We ran DFT (r2SCAN) on Sr6SnO8 in #225 and found that its Pugh's ductility index (B/G) is 1.67, its speed of sound (longitudinal) is 5.81 km s⁻¹, its vt is 3.35 km s⁻¹, its Debye sound velocity vD is 3.72 km s⁻¹, its θ_Debye is 428 K and its amorphous limit of the lattice thermal conductivity is 1.0 W m⁻¹ K⁻¹.
We ran DFT (r2SCAN) on TaCoIrZn in #216 and found that its ratio of absorption cross-section to particle volume for a small sphere suspended in water at wavelengths of 400 to 700 nm is 7.6 μm²/μm³ and its ratio of absorption cross-section to particle volume for a small sphere suspended in water at wavelengths of 700 to 1350 nm is 4.2 μm²/μm³.
We ran DFT (PBEsol) on Ru3RhCo6 in #156 (+1.5% uniaxial strain along [1-100]) and found that its volume is 11.8 Å³ per atom.
We ran DFT (r2SCAN) on CaLaCuSeS2 in #63 and found that its electric field gradient Vzz at Ca is -1.86 ×10²¹ V/m², its electric field gradient asymmetry η at the calcium nucleus is 0.24, its unsigned quadrupole coupling constant (QCC) of Ca is 1.83 MHz, its highest nuclear quadrupole resonance frequency of calcium is 0.391 MHz, its electric field gradient Vzz at La is 6.90 ×10²¹ V/m² and its electric field gradient asymmetry η at the lanthanum nucleus is 0.14.
When an isolated sheet of GeS in #156 (1 layer) is calculated with DFT-LDA, the energy of cleavage is 0.23 J m-2.
When SrMnPF in #129 is calculated with r²SCAN + spin-orbit coupling, the magnetic anisotropy ΔE is 0.14 meV per magnetic atom.
When LiSrFeF6 in #14 is calculated with r²SCAN+U, the average partial charge on lithium by Bader partitioning is 0.92 e, the average partial charge on strontium by Bader partitioning is 1.75 e, the average partial charge on iron by Bader partitioning is 2.13 e and the average partial charge on fluorine by Bader partitioning is -0.80 e.
We ran DFT (r2SCAN) on Ba3InRhO6 in #167 and found that its electron Fröhlich coupling constant is 1.70, its electron polaron binding energy is 80 meV, its electron effective mass including polaronic renormalisation is 0.65 m0, its hole Fröhlich coupling constant is 5.04, its binding energy of the hole polaron is 249 meV and its average ħω_LO is 46 meV.
We ran DFT (r2SCAN) on Pd3Cu3In2 in #47 and found that its C44 is 72.3 GPa, its C55 is 65.3 GPa and its C66 is 72.6 GPa.
We ran DFT (r2SCAN) on InGaB2As4 in P1 (+1.5% biaxial strain in the (001) plane, other dimensions held) and found that its average nearest-neighbor distance is 2.266 angstrom, its shortest center-to-vertex distance in the In coordination polyhedron is 2.549 angstrom and its distance from indium to the furthest atom in its first coordination sphere is 2.571 angstrom.
When the (101) face of V2Mn3Al in #123 (8.2 Å film) is calculated with SOGGA (remark: doubtful), the total magnetic moment per atom is 0.65 Bohr magnetons per atom.
When LaIrPd in #74 is calculated with DFT (r2SCAN), the heat of formation is -0.76 eV per atom.
We ran DFT (r2SCAN) on Zr6ON in #163 and found that its logarithmic moment ω_log of the Eliashberg spectral function at the r2SCAN level is 21.1 meV and its r2SCAN-calculated λ × mean-squared phonon energy is 205 meV².
When CsTlAgCl4 in #63 is calculated with r²SCAN+rVV10, the average partial charge on cesium by Bader partitioning is 0.86 e, the average partial charge on thallium by Bader partitioning is 0.79 e, the average partial charge on silver by Bader partitioning is 0.83 e and the average partial charge on chlorine by Bader partitioning is -0.62 e.
We ran r²SCAN+U on the (010) face of Y2FeCrO6 in #14 (terminated by 2 O, with Y beneath) and found that its surface energy γ is 1.55 J m-2.
We ran r²SCAN+rVV10 on hexagonal FeSn (0001) deposited on trigonal CaI2 (0001) and found that its smallest cross-interface atomic separation is 3.50 angstrom and its interface dipole potential step ΔV is 0.448 eV.
When SrIr2As2 in P4/nmm is calculated with DFT (r2SCAN), the heat of formation is -0.66 eV per atom.
We ran r²SCAN with HSE06 band edges on an Er dopant on a Hf site in orthorhombic-I HfO2 and found that its free-to-bound emission linewidth at 300 K (electron capture in charge state 0) is 0.65 eV.
We ran DFT (r2SCAN) on NiCuIn4 in #140 and found that its Re εr at 633 nm wavelength is -14 and its Im(ε) at 633 nm is 25.
We ran PBE0+SOC on NaIn2I3 in #71 and found that its theoretical bandgap is 2.66 eV.
We ran DFT (r2SCAN) on La2Ir2Ni in #71 (+4.5% biaxial strain in the (001) plane) and found that its electronic DOS in a window of about ±0.2 eV centered on the Fermi energy is 0.499 states/eV per atom, its energy relative to the unstrained structure is 51.74 meV per atom and its mean in-plane stress (negative in compression) is 8.185 GPa.
When ordered ZrAs0.5P0.5 in #194 is calculated with DFT (r2SCAN), the Re εr at 633 nm wavelength is 3.5 and the Im(ε) at 633 nm is 18.
We ran DFT (r2SCAN) on Nb2Cr3Al in #166 and found that its total magnetic moment per atom is 0.00 Bohr magnetons per atom.
We ran PBE0 on PbHfO3 in #46 (+1.5% shear strain between [001] and [010]) and found that its theoretical minimum vertical band gap is 4.082 eV. Experimentally, unstrained PbHfO3 (perovskite, Pbam) has a band gap of 3.4 eV (optical measurement).